Calculated properties

crystal  symmetry  system  expt.  method  remark  result
Cs2TlScF6  Fm-3m, cubic  -  -  DFT-r2SCAN  -  volume 20.6 Å³ per atom
zircon-type CaCrO4(110) on a rhombohedral B6P(0001) substrate  -  -  -  r²SCAN+rVV10 with HSE06 band edges  -  valence offset (film less substrate) -1.73 eV; conduction offset (film less substrate) -1.38 eV
Ti2NbN3  Immm, orthorhombic  -  -  DFT-r2SCAN  -  electrons per atom (filled shells, Ti 3d) 2.5; band centre from the Fermi level (filled shells, Ti 3d) -4.08 eV; electrons per atom (filled shells, Nb 4d) 3.5; band centre from the Fermi level (filled shells, Nb 4d) -4.41 eV; electrons per atom (filled shells, N 2p) 4.2; band centre from the Fermi level (filled shells, N 2p) -5.81 eV
BaLa2PtO5  P4/mbm, tetragonal  -  -  DFT-r2SCAN  -  rms displacement along one axis at 0 K (Ba) 0.041 Å; rms displacement along one axis at 0 K (La) 0.032 Å; rms displacement along one axis at 0 K (Pt) 0.028 Å; rms displacement along one axis at 0 K (O) 0.063 Å
IrMn  P4/mmm, tetragonal  ε_biax = +1.5% in the (001) plane, all other strains zero  -  PBEsol+SOC  -  density of states within about 0.4 eV of the Fermi level 1.020 states/eV per atom; largest spin moment on one atom 2.262 μB; largest orbital moment on one atom, in size 0.073 μB
rock-salt HfN  -  -  formation enthalpy -374 kJ/mol (298 K)  r²SCAN+rVV10  -  formation energy -1.97 eV per atom
MgPd2As  Pnma, orthorhombic  -  -  DFT-r2SCAN  -  nearest neighbours (Pd–As) 2.46 Å; nearest neighbours (Mg–Pd) 2.84 Å
Zr3Mn2Ni  P4/mmm, tetragonal  -  -  DFT-r2SCAN  -  mean Bader charge (Zr) 0.92 e; mean Bader charge (Mn) -0.71 e; mean Bader charge (Ni) -1.34 e
LaCu2AlSn  P4/nmm, tetragonal  -  -  DFT-r2SCAN  -  interband ε2 (3 eV) 12; interband ε2 (5 eV) 9.8
Ca2HfSnO6  P2_1/c, monoclinic  n-type carriers  -  r²SCAN+SOC  -  highest power factor over relaxation time (with a coefficient of at least 100 microvolt per K, 300 K) 10 ×10¹⁰ W/(m K² s)
La4Ir3  C2/m  -  -  DFT-r2SCAN  -  states at Fermi level with spin-orbit coupling 0.62 per eV per atom; cohesive energy with spin-orbit coupling 5.64 eV/atom
Sc3InS  Pm-3m, cubic  -  -  DFT-HSE06  -  density of states within about 0.2 eV of the Fermi level 0.411 states/eV per atom
CrHfTaO6  P4_2nm, tetragonal  -  -  r²SCAN+U  -  volume 11.4 Å³ per atom
C9H5N3S  P-1, triclinic  -  -  r²SCAN+rVV10  -  formation energy 0.14 eV per atom
YNi2As2  I4/mmm, tetragonal  -  -  DFT-r2SCAN  metallic, and in good metals electrons carry most of the heat  bulk over shear modulus 2.35; longitudinal sound speed 5.15 km/s; transverse sound speed 2.68 km/s; mean sound speed 3.00 km/s; Debye temperature 355 K; minimum lattice thermal conductivity 0.93 W/(m K)
La4PtAg2In  R-3m, rhombohedral  -  -  DFT-r2SCAN  -  formation energy -0.61 eV per atom
TmNiSi2  Cmcm, orthorhombic  -  -  DFT-r2SCAN  -  interband ε2 (3 eV) 14; interband ε2 (5 eV) 9.6
Ce2Br2Cl3  C2/m, monoclinic  -  -  DFT-HSE06  -  computed least direct gap 1.15 eV
Ga2Te3  C2/m, monoclinic  -  -  r²SCAN+rVV10 shifted to the HSE06 gap  -  refractive index at 589 nm (nearly perpendicular to the bc plane) 3.26; refractive index at 589 nm (along b) 3.81; refractive index at 589 nm (at 4° from c) 4.09
YBi2TaO8  Cmmm, orthorhombic  -  -  DFT-HSE06  -  computed band gap 0.00 eV
Sc2Fe5C4  Fmmm  -  -  r²SCAN+SOC  -  orbital moments (spins along c, Sc) -0.002 μB
wurtzite AlN  -  chlorine hopping between interstitial positions, charge state +1  -  DFT-HSE06  this method missed its lab check  migration barrier (in all three dimensions) 1.54 eV
CaLa2Mg9  R-3m, rhombohedral  -  -  DFT-r2SCAN  -  volume 27.6 Å³ per atom
YCoC  P4/mmm, tetragonal  -  -  DFT-r2SCAN  -  formation energy -0.30 eV per atom
C4H8Cl3MnN  Cmc2_1, orthorhombic  -  -  DFT-r2SCAN  -  mean spins with what they induce (Mn) 4.97 μB
Rh3PtAl4  Pmmm, orthorhombic  -  -  DFT-PBEsol  -  elastic Debye temperature 453.4 K
MgGa2GeO6  C2/c  -  -  DFT-r2SCAN  -  electronic permittivity 3.28; ionic permittivity 8.52; refractive index 1.81; birefringence 0.016; reflectance below the gap 0.083; electronic polarisability 12.1 Å³ per formula unit
La2MnNbN5  Cmc2_1, orthorhombic  -  -  DFT-r2SCAN  -  formation energy -1.21 eV per atom
Cu2FeSiSe4  I-42m, tetragonal  -  -  DFT-r2SCAN  -  highest phonon frequency 407 cm-1; highest longitudinal phonon frequency at gamma 407 cm-1; mean phonon frequency 175 cm-1; Debye temperature of the mean phonon frequency 337 K; widest phonon gap 145 cm-1; zero point energy 32.6 meV/atom
Fr2HgF4  I4/mmm  -  -  r²SCAN shifted to the HSE06 gap  -  refractive index at long wavelengths 1.64; electronic permittivity 2.68; refractive index at 589 nm 1.66; birefringence at long wavelengths 0.006; birefringence at 589 nm 0.004; Abbe number 44
TaCuZnGa  Pmmm, orthorhombic  -  -  DFT-r2SCAN  -  wavelength (dip in reflectance) 610 nm; reflectance (dip in reflectance) 39 %
Sc6BiSb5  C2/m  -  -  DFT-HSE06  -  computed band gap 0.00 eV